Computed values

| formula | space group | case | theory | remark | result | lab value |
|---|---|---|---|---|---|---|
| Ge3AsTe6 | P2_1/m | - | r²SCAN+rVV10 | - | per-atom electron population of the occupied Ge(4s) states 1.8; EF-referenced center of mass of the occupied Ge 4s partial DOS -7.76 eV; per-atom electron population of the occupied Ge(4p) states 2.3; EF-referenced center of mass of the occupied Ge 4p partial DOS -4.08 eV; per-atom electron population of the occupied As(4s) states 1.9; EF-referenced center of mass of the occupied As 4s partial DOS -10.96 eV | - |
| half-Heusler LiAlSi(110) on a cubic zinc telluride (110) substrate | - | - | r²SCAN+rVV10 with HSE06 band edges | - | VBO (LiAlSi − ZnTe) 0.75 eV; CBO (LiAlSi − ZnTe) -0.82 eV | - |
| Ge4SSe3 | Pc | neutral antisite Se on the S sublattice, 32-atom cell | DD-RSH-CAM | - | calculated widest band gap in the vicinity of the Fermi level 1.350 eV; calculated gap between the highest occupied and lowest unoccupied levels 1.350 eV | GeS0.25Se0.75 (alloy, Pnma): band gap 1.27 eV (nanostructure, diffuse reflectance) |
| SrBiO3 | C2/m | holes | r²SCAN + SOC | The undoped crystal's own electrons and holes change the coefficient by 10 μV/K or more up to 10¹⁸ per cm³ at 600 K and up to 10¹⁹ at 900 K, and the second set's often at heavier doping and lower temperature too. Those values, of which some even have their sign reversed, hang on the gap, and on giving electrons and holes the same relaxation time. r2SCAN usually makes a gap too narrow. HSE06 gives these bands a gap of 0.97 eV | largest ratio of power factor to scattering time at 300 K 22 ×10¹⁰ W/(m K² s); largest ratio of power factor to scattering time at 600 K 44 ×10¹⁰ W/(m K² s); largest ratio of power factor to scattering time at 900 K 60 ×10¹⁰ W/(m K² s) | - |
| strontium calcium yttrium telluride (Sr3CaY3Te8) | R-3m | - | r²SCAN+rVV10 | - | ratio of absorption cross-section to particle volume for a small sphere suspended in water at wavelengths of 400 to 700 nm 2.5 μm²/μm³; ratio of absorption cross-section to particle volume for a small sphere suspended in water at wavelengths of 700 to 1350 nm 2.0 μm²/μm³ | - |
| Li2CoGeS4 | Pc | at 600 K | r2SCAN meta-GGA | - | 50% quantile of the κL-weighted phonon frequency distribution 47 cm⁻¹; 90% quantile of the κL-weighted phonon frequency distribution 109 cm⁻¹ | - |
| yttrium tungsten nitride (YWN3) | Ama2 | mobile holes (h⁺) | HSE06 + SOC | - | thermoelectric power (TEP) at 300 K with doping of 1e+18 per cubic centimetre 675 μV/K; thermoelectric power (TEP) at 300 K with doping of 1e+19 per cubic centimetre 477 μV/K; thermoelectric power (TEP) at 300 K with doping of 1e+20 per cubic centimetre 284 μV/K; thermoelectric power (TEP) at 300 K with doping of 1e+21 per cubic centimetre 117 μV/K | - |
| HgGe2S2 | R-3m | - | r²SCAN+rVV10 | - | E_f -0.18 eV/atom | - |
| lanthanum platinum zinc germanide (La2Pt3ZnGe4) | P-4m2 | - | r2SCAN meta-GGA | - | mean atomic volume 19.5 Å3/atom | - |
| scandium tungsten oxide (Sc6WO12) | R-3 | at 600 K | r2SCAN meta-GGA | - | 50% quantile of the κL-weighted phonon frequency distribution 66 cm⁻¹; 90% quantile of the κL-weighted phonon frequency distribution 272 cm⁻¹ | - |
| WMoSeS3 | P3m1 | - | r²SCAN+rVV10 | - | shear modulus of elasticity 40 GPa; tensile modulus 98 GPa | - |
| yttrium monoaluminate | Pmc2_1 | - | r2SCAN meta-GGA | - | calculated energy gap of the non-polar reference 3.73 eV | - |
| MgHgTe2 | Pmn21 | - | HSE06 hybrid DFT | - | calculated electronic band gap 1.35 eV | - |
| LiAg2SbS4 | I-4 | -1% uniaxial strain along [110] | r2SCAN meta-GGA | - | lowest optical-branch frequency at the BZ center (negative for an imaginary mode) 27.00 cm⁻¹ | - |
| lead tetraborate | Pmn2_1 | - | r2SCAN meta-GGA | - | averaged Pb self-IFC 101 N/m; averaged B self-IFC 492 N/m; averaged O self-IFC 409 N/m | - |
| cubic antiperovskite Sr3PbO | - | - | r²SCAN+rVV10 | - | per-atom electron population of the occupied Pb(6s) states 1.7; EF-referenced center of mass of the occupied Pb 6s partial DOS -8.36 eV; per-atom electron population of the occupied Pb(6p) states 4.5; EF-referenced center of mass of the occupied Pb 6p partial DOS -1.57 eV; per-atom electron population of the occupied O(2p) states 5.4; EF-referenced center of mass of the occupied O 2p partial DOS -4.59 eV | - |
| mercury zinc telluride (Hg3Zn2Te5) | I-4m2 | +2.4% uniaxial strain along [001], other dimensions held | r²SCAN+D3(BJ) | - | calculated smallest direct gap 0.196 eV | - |
| Lu3CuO6 | P-1 | - | r2SCAN meta-GGA | - | magnetic moment 0.00 μ_B/atom | - |
| InAlN2 | I-42d | interstitial N | r²SCAN with HSE06 band edges | further charges may be stable | number of unpaired electrons per defect of charge +3 0.00; number of unpaired electrons per defect of charge +2 1; number of unpaired electrons per defect of charge +1 2; number of unpaired electrons per defect of charge 0 1 | - |
| ScMnCoP2 | I-4m2 | - | r2SCAN meta-GGA | - | mean atomic volume 12.8 Å3/atom | - |
| Sn2S3Te | P3m1 | neutral Sn self-interstitial, 24-atom cell, from the pure elements | SevenNet-0 (machine-learned potential) | doubtful: it includes the strain energy of another functional's geometry | defect formation enthalpy ΔHf 0.05 eV | - |
| I41/amd CaCrO4(101) on Fm-3m MgO(100) | - | - | r²SCAN+rVV10 | - | work of separation W_sep 0.71 J/m²; shortest interfacial contact distance 2.23 angstrom; interfacial dipole -1.02 eV | - |
| In4SbP3 | P-4m2 | - | HSE06 hybrid DFT | - | calculated electronic band gap 0.71 eV | - |
| intermetallic BaMg5Tl2 | Immm | (1 3 0)-oriented surface | r2SCAN meta-GGA | - | E_vac − EF 3.41 eV | - |